Computed values

## α-CuAlCl4
HSE results
calculated band gap: 4.56 eV
measured: optical gap 4.3 eV (powder, diffuse reflectance edge)

## HfTaIn4 [P4/mmm, tetragonal], (001) plane strained biaxially by -2%
r²SCAN-L results
calculated band gap: 0.00 eV

## Y4AsN3 [Pm-3m, cubic]
HSE results
calculated band gap: 0.23 eV

## LiMnC [Fddd, orthorhombic]
HSE results
calculated band gap: 0.00 eV

## Rb3AlSe3 [C2/m, monoclinic]
HSE results
calculated band gap: 3.26 eV

## LiSnCl3 [R3c, rhombohedral]
r²SCAN results
calculated band gap: 4.15 eV

## CsRbK2Au2Sb2 [Pm, monoclinic], (001) plane strained biaxially by -0.5%
HSE results
calculated band gap: 1.58 eV

## Au2AgZn [P4/mmm, tetragonal], (1 1 0) face, t_film = 6.3 Å
HSE results
calculated band gap: 0.00 eV

## Mn3VCl8 [R-3m, rhombohedral]
r²SCAN+U+rVV10 results
calculated band gap: 3.05 eV

## CaTcO4 [I41/a, tetragonal]
HSE results
calculated band gap: 1.76 eV

## Zn(BF4)2 [C2/m, monoclinic]
HSE results
calculated band gap: 9.02 eV

## NaLuS2 [R-3m], on the r2SCAN structure
DD-r²SCANH with spin-orbit coupling results
calculated band gap: 3.90 eV

## RbBrF [I4/mmm, tetragonal], lattice parameters set to RbClF values
HSE results
calculated band gap: 3.86 eV

## dolomite CaMgC2O6, +1.6% [11-20] uniaxial strain, lateral dimensions fixed
GW (G0W0@r²SCAN) results
calculated band gap: 8.67 eV

## ScCo3B2 [P6/mmm, hexagonal]
mBEEF results
calculated band gap: 0.00 eV

## C22H17N [C2, monoclinic], external pressure of 3 GPa
rVV10 results
remark: doubtful: the cell isn't fully relaxed
calculated band gap: 2.57 eV

## Na4CaP6O18 [C2/c, monoclinic]
HSE results
calculated band gap: 7.36 eV

## NpSn3 [P4/mmm, tetragonal], (100) plane strained biaxially by +1%
PBEsol+SOC results
calculated band gap: 0.00 eV
measured: unstrained NpSn3 (Pm-3m): band gap 0 eV (a metal, no gap)

## Ca3Mg2In4 [C2/m, monoclinic]
r²SCAN results
calculated band gap: 0.00 eV

## CaLaCuSSe2 [Cmcm, orthorhombic]
HSE results
calculated band gap: 1.82 eV

## C20H10N2 [P-1, triclinic]
RS-DDH results
calculated band gap: 2.30 eV

## CdInICl2 [P21/m, monoclinic]
HSE results
calculated band gap: 2.83 eV

## CaYb2O4 [Pnma, orthorhombic]
HSE results
calculated band gap: 4.57 eV

## FeAsS [P21/c, monoclinic]
r²SCAN results
calculated band gap: 0.83 eV
measured: band gap 0.78 eV